{"compound": "ScRhSi", "space_group": "P-62m", "method": "r²SCAN", "crystallographic density Dx [g/cm^3]": 6.21, "signed distance to the hull of all other phases (positive above) [meV atom⁻¹]": 35, "E_coh [eV per atom]": 5.85, "density of states at the Fermi level [per eV per atom]": 0.30}
{"compound": "LaCo2B2", "space_group": "I4/mmm", "system": "[001] axis strained by +3%, remaining dimensions unchanged", "method": "PBEsol", "DOS near EF (about ±0.2 eV) [states/eV per atom]": 0.449, "free-carrier plasma energy averaged over all directions [eV]": 3.827, "Drude ħω_p (ab-plane component) [eV]": 3.588, "Drude plasma energy ħω_p along the c axis [eV]": 4.264, "direction-averaged ρλ [10⁻¹⁶ Ω m²]": 13.89, "ρλ figure of merit for basal-plane transport [10⁻¹⁶ Ω m²]": 15.50}
{"compound": "orthorhombic strontium tin oxide", "space_group": "Pnma", "experiment": "band gap = 3.9 eV (powder, 295 K, UV-Vis-NIR reflectance)", "method": "HSE06", "calculated Eg [eV]": 3.54}
{"compound": "PtSbI", "space_group": "P4_2/mmc", "method": "r2SCAN+rVV10", "formation energy per atom [eV per atom]": -0.38}
{"compound": "GaGeCl3", "space_group": "R-3", "method": "optB86b-vdW", "cell volume per atom [Å3/atom]": 27.7}
{"compound": "BC8N", "space_group": "Imm2", "method": "r2SCANh", "calculated Eg [eV]": 2.04}
{"compound": "ThRu3C", "space_group": "Pm-3m", "method": "r²SCAN", "width of the hyperbolic energy window [eV]": 0.00, "chroma in the L*a*b* color space": 3, "lightness index L*": 72, "a*": 2, "b* value": -1, "smallest eigenvalue of the plasma frequency tensor [eV]": 4.79}
{"compound": "La2NiO4", "space_group": "Cmce", "method": "PBE", "calculated smallest direct gap [eV]": 0.80}
{"compound": "CsCuZrSe3", "space_group": "Cmcm", "method": "PBE", "crystallographic density Dx [g/cm^3]": 5.27, "signed distance to the hull of all other phases (positive above) [meV atom⁻¹]": -61, "E_coh [eV per atom]": 4.20}
{"compound": "AlIn2P2As", "space_group": "I-4m2", "method": "PBEsol", "calculated Eg [eV]": 0.85}
{"compound": "SrMg2Ag2", "space_group": "I4/mmm", "method": "r²SCAN", "resistivity ρ at 300 K [micro-ohm cm]": 10.0}
{"compound": "ordered ZnS0.5Te0.5", "space_group": "P3m1", "system": "external pressure of 0.5 GPa", "experiment": "ZnS0.5Te0.5 (alloy) at ambient pressure: band gap = 2.36 eV", "method": "PBE0@PBE", "calculated Eg [eV]": 1.85}